crystal; symmetry; case; functional; remark; result; measured
lithium cobalt chromium oxide Li3Co3CrO8; C2/m; -; r²SCAN+U; -; energy separation to the next valence band of the same spin 0.00 eV; -
vanadium selenide V2Se3; C2/m; -; r²SCAN+D3(BJ); -; cell volume per atom 19.4 Å³/atom; -
Ti2Ni-type PtHf2; -; -; r2SCAN meta-GGA; -; "Hf 5d electron count per atom (filled states) 3.0; hafnium 5d band centre (filled states only, valence band top at zero) -2.50 eV; Pt 5d electron count per atom (filled states) 8.7; platinum 5d band centre (filled states only, valence band top at zero) -4.42 eV"; -
rubidium silver thorium chloride RbAgThCl6; P-31c; -; HSE06 hybrid DFT; -; "computed direct band gap 5.30 eV; computed band gap in the presence of spin-orbit coupling 5.26 eV; computed minimum direct band gap with spin-orbit coupling 5.27 eV"; -
cubic Ti2MgO4; -; -3.6% biaxial strain in the (111) plane, other dimensions held; DFT-LDA; -; DOS near EF (about ±0.4 eV) 0.524 states/eV per atom; -
Y2RuNi3 intermetallic; R-3m; -; TM; -; enthalpy of formation -0.33 eV atom⁻¹; -
Sr2CaWO6; I4/m; O vacancy, site 4e at 0 0 0.27; r²SCAN with HSE06 band edges; "further charges may be stable; The perfect crystal gains by a distortion that a defect or a carrier set off in another calculation, so it is probably unstable at 0 K, and these numbers are for the undistorted form"; free-to-bound emission linewidth at room temperature (hole capture in charge state +1) 0.67 eV; -
lutetium bismuth oxide Lu3BiO3; C2/m; -; r²SCAN + SOC; The undoped crystal's own electrons and holes change the coefficient by 10 μV/K or more up to 10¹⁸ per cm³ at 300 K, up to 10¹⁹ at 600 K and up to 10²⁰ at 900 K, and the second set's often at heavier doping and lower temperature too. Those values hang on the gap, and on giving electrons and holes the same relaxation time. r2SCAN usually makes a gap too narrow. HSE06 gives these bands a gap of 0.48 eV; "smallest principal value of intrinsic σ/τ at room temperature 0.0045 ×10¹⁸ per Ω m s; smallest principal value of intrinsic σ/τ at 600 K 0.12 ×10¹⁸ per Ω m s; smallest principal value of intrinsic σ/τ at 900 K 0.34 ×10¹⁸ per Ω m s"; -
Rh2Pt9Zn intermetallic; P4/mmm; -; r2SCAN meta-GGA; -; "ωp 4.40 eV; Fermi velocity vF (rms) 2.89 ×10⁵ m/s; ρ0 × λ 8.54 ×10⁻¹⁶ Ω m²; lowest plasma frequency ωp 2.93 eV; ωp,max 4.97 eV; resistivity scaling figure of merit ρλ for the best axis 6.79 ×10⁻¹⁶ Ω m²"; -
K5LiBr6; C2/m; -; r²SCAN+rVV10; -; "shortest Li–Br bond length 2.94 Å; shortest K–Br bond length 3.19 Å"; -
BN; Fmm2; -; r2SCAN meta-GGA; -; "refractive index for polarisation parallel to the a-axis 2.110; refractive index for polarisation parallel to the b-axis 1.617; refractive index for light polarized along the c axis 2.117"; "BN (P63/mmc): refractive index 1.5333 (single crystal, at 1000 nm, along c, imaging spectroscopic ellipsometry); BN (hexagonal graphite-type, P63/mmc): refractive index 2.08 (at 589 nm, in the basal plane)"
manganese nickel zinc nitride MnNi2ZnN; P4/mmm; -; r2SCAN meta-GGA; -; "average QTAIM atomic volume of Mn 10.4 Å³; average QTAIM atomic volume of Ni 11.3 Å³; average QTAIM atomic volume of Zn 13.6 Å³; average QTAIM atomic volume of N 8.2 Å³"; -
zirconium copper silicide Zr3Cu4Si2; P-62m; -; r²SCAN, for the best-conducting or the mean polarisation; above a zero of ε1 at 1.18 eV that is too damped to count; lowest plasmon energy (best-conducting or mean polarization) 16.13 eV; -
ThFe2Si2; I4/mmm; -; DFT (PBEsol); without LO-TO splitting; highest Γ-point phonon frequency 427 cm^-1; -
MnTi4N5; I4/m; -; r2SCAN meta-GGA; -; "average QTAIM atomic volume of Mn 8.2 Å³; average QTAIM atomic volume of Ti 7.6 Å³; average QTAIM atomic volume of N 11.3 Å³"; -
silver calcium lead chloride Ag2CaPbCl6; R3; -; HSE06 hybrid DFT; doubtful: it includes the strain energy of another functional's geometry; enthalpy of formation -1.37 eV atom⁻¹; -